We ran r2SCAN meta-GGA on Ba3Pu2MoO9 (P2/m) and found that its cell volume per atom is 15.8 Å³ per atom.
We ran HSE06 hybrid DFT on B5AlN4P2 (No. 146) (-1% equibiaxial strain in (0001)) and found that its cell volume per atom is 8.7 Å³ per atom.
We ran r2SCAN meta-GGA on TlNi2S2 (No. 139) (spin-paired calculation) and found that its cell volume per atom is 18.2 Å³ per atom. As measured, TlNi2S2 (I4/mmm) has a volume of 18.36 Å³/atom (diffraction).
When CaMgSn2O6 (No. 12) (superlattice period 2 + 2) is calculated with rigid-ion Morse (force field), the cell volume per atom is 11.6 Å³ per atom.
When ordered BaSe0.5Te0.5 (No. 166) is calculated with DFT-LDA, the cell volume per atom is 37.4 Å³ per atom.
We ran DFT (PBEsol) on YBiV2O8 (No. 119) and found that its cell volume per atom is 13.7 Å³ per atom.
When Y3Rh4Zn (No. 123) is calculated with r2SCAN meta-GGA, the cell volume per atom is 18.2 Å³ per atom.
When Fr2Mn3Cl8 (C2/m) is calculated with r2SCAN+U+rVV10, the cell volume per atom is 30.9 Å³ per atom.
When Ba3Cu2Cd2As4 (P-3m1) is calculated with r2SCAN meta-GGA, the cell volume per atom is 26.3 Å³ per atom.
We ran r2SCAN meta-GGA on CaMgGe (No. 62) and found that its cell volume per atom is 23.1 Å³ per atom.
We ran r2SCAN meta-GGA on AlHf3N5 (No. 6) and found that its cell volume per atom is 12.6 Å³ per atom.
We ran r2SCAN+rVV10 on HfNTe (No. 59) and found that its cell volume per atom is 23.4 Å³ per atom.
When LaCoIr (No. 74) is calculated with DFT-LDA, the cell volume per atom is 16.6 Å³ per atom.
When LaFeTh2N5 (No. 140) is calculated with r2SCAN meta-GGA, the cell volume per atom is 14.6 Å³ per atom.
We ran HSE06+D3 on C4H3N3 (No. 7) (+1.5% [001] uniaxial strain) and found that its cell volume per atom is 10.9 Å³ per atom. Experimentally, unstrained C4H3N3 (Pc) has a volume of 10.74 Å³/atom (158 K, diffraction).
We ran WC on CoCuIn (No. 107) (external pressure of 8 GPa) and found that its cell volume per atom is 13.3 Å³ per atom.